Calculated properties

* KGe₂H (No. 186): hybrid DFT (HSE06) calculated least direct gap 1.25 eV
* Hg₄OF₂ (No. 43): r²SCAN+rVV10 energy of formation -0.89 eV/atom
* ZrPtSi (Pnma), (010) surface, 5.9 Å film: DFT-PBE surface energy 2.22 J/m2
* Cs2GaSnBr6 (R3m): r²SCAN+rVV10 energy of formation -1.34 eV/atom
* Sr (Im-3m): PET-OMAD-S (machine-learned potential) Poisson's ratio (Hill average) 0.218; vs experimental value: Sr (Fm-3m): Poisson's ratio = 0.284
* ordered ZnS₀.₅Te₀.₅ (No. 160), uniaxially strained by -1.5% along [0001]: WC (remark: doubtful: the gap is so narrow that the bands may be inverted) hole mass (harmonic mean over directions) 0.192 m_e
* HgK₄P₂ (No. 166): r²SCAN+rVV10 static permittivity 7.6
* rock-salt TiC (Fm-3m), +2.4% biaxial strain in the (001) plane, other dimensions held: DFT-PBEsol density of states within about 0.2 eV of the Fermi level 0.155 states/eV per atom, mean Fermi velocity 5.561 10⁵ m/s, Drude plasma energy (mean over directions) 3.497 eV, Drude plasma energy (in the basal plane) 3.529 eV, Drude plasma energy (along c) 3.432 eV, resistivity times mean free path, ρλ (mean over directions) 24.54 10⁻¹⁶ Ω m²
* MoTiN₂ (No. 187): AM05 density of states within about 0.2 eV of the Fermi level 0.338 states/eV per atom, mean Fermi velocity 2.082 10⁵ m/s
* InLiSe₂ (No. 166): GW (G0W0@PBE) calculated band gap 1.57 eV; vs experimental value: InLiSe2 (Pna21): band gap = 2.83 eV (300 K, UV-vis-NIR transmission)
* GaAsP₂O₈ (No. 15): DFT (r2SCAN) energy of formation -2.06 eV/atom
* CrLi₂Cl₆ (No. 149): r²SCAN+rVV10 energy of formation -1.59 eV/atom
* InNa₂O₂F (No. 59): DFT (r2SCAN) volume 12.2 Å³/atom
* tetragonal double perovskite GaSr₂SbO₆: DFT (r2SCAN) hole mass in the heaviest direction 2.62 mₑ, holes' distance to the next band at their edge 0.00 eV, electrons' least distance to the next band, among the states near their edge 3.89 eV, holes' least distance to the next band, among the states near their edge 0.00 eV
* CdLiKO₂ (No. 14): r²SCAN+rVV10 volume 14.3 Å³/atom
* ScYN₂ (No. 115), using the YGaN₂ cell parameters: DFT-PBEsol elastic constant C33 184.9 GPa, elastic constant C44 43.23 GPa, Poisson's ratio (Hill average) 0.447, longitudinal speed of sound in a polycrystal 6.778 km/s, transverse speed of sound in a polycrystal 2.091 km/s, elastic Debye temperature 291.1 K
* CuSb₂Te₂I (No. 164): DFT (r2SCAN) density 6.08 g/cm³, energy above competing phases 85 meV/atom, cohesive energy 2.55 eV/atom, states at Fermi level 0.46 per eV per atom
* rhombohedral Sb (R-3m): DFT-PBEsol elastic constant C44 41.66 GPa, highest zone-centre vibration of the computed cell 139.7 cm⁻¹, Poisson's ratio (Hill average) 0.230, longitudinal speed of sound in a polycrystal 3.513 km/s, transverse speed of sound in a polycrystal 2.080 km/s, elastic Debye temperature 221.0 K; vs experimental value: C44 = 39.3 GPa (single crystal, 295 K), Poisson's ratio = 0.33 (rhombohedral, polycrystal, derived from measured elastic moduli), longitudinal speed of sound = 3.4 km/s (solid, probably near melting point), transverse speed of sound = 1800 m/s (α-As type), Debye temperature = 211 K (rhombohedral)
* Rb₂SeI₂Br₄ (No. 87): r²SCAN+rVV10 density 4.35 g/cm³, energy above competing phases 21 meV/atom, cohesive energy 2.42 eV/atom
* PtMg (No. 187): DFT-PBEsol (remark: without LO-TO splitting) top optical phonon 306 cm-1
* TcLiO₄ (No. 227): DFT-PBEsol static permittivity 6.6
* TiK₂H₆ (No. 225): DFT (r2SCAN) energy of formation -0.11 eV/atom
* TiN, under an applied pressure of 10 GPa: DFT-PBE volume 9.3 Å³/atom; vs experimental value: TiN (Fm-3m) at ambient pressure: volume = 9.51 Å³/atom (diffraction)
* ordered In₀.₅Ga₀.₅N (No. 156), -2% (0001) biaxial strain: DFT (LDA) energy relative to the unstrained cell 10.38 meV/atom, mean in-plane stress, positive in tension -6.471 GPa
* TaAcO₄ (No. 15): DFT (r2SCAN) energy of formation -3.51 eV/atom
* VTlNa₂Se₄ (No. 121): r²SCAN+rVV10 volume 25.7 Å³/atom
* zinc-blende HfC: DFT (LDA) (remark: doubtful: the gap is so narrow that the bands may be inverted) hole mass (harmonic mean over directions) 1.072 m_e
* TaHf₂C₂N (No. 164): DFT-PBEsol elastic constant C33 520.6 GPa, elastic constant C44 233.5 GPa, Poisson's ratio (Hill average) 0.218, longitudinal speed of sound in a polycrystal 6.383 km/s, transverse speed of sound in a polycrystal 3.835 km/s, elastic Debye temperature 559.7 K
* ordered HfSe₁.₅S₀.₅ (No. 8), free-standing 2D crystal, 2 layers thick: PBE+D3(BJ) cleavage energy 0.43 J/m2
* ordered Sn₀.₅Ge₀.₅ (No. 216): RPBE (remark: without LO-TO splitting) top optical phonon 214 cm-1
* Si₂GeC (No. 115): DFT-PBEsol (remark: doubtful: the cell and its end members may not have kept one structure) energy of mixing from SiC and SiGe in the F-43m structure 411.3 meV/atom
* Na2PtH4 (I4/mmm): DFT-PBEsol volume 12.8 Å³/atom; vs experimental value: volume = 13.49 Å³/atom (diffraction)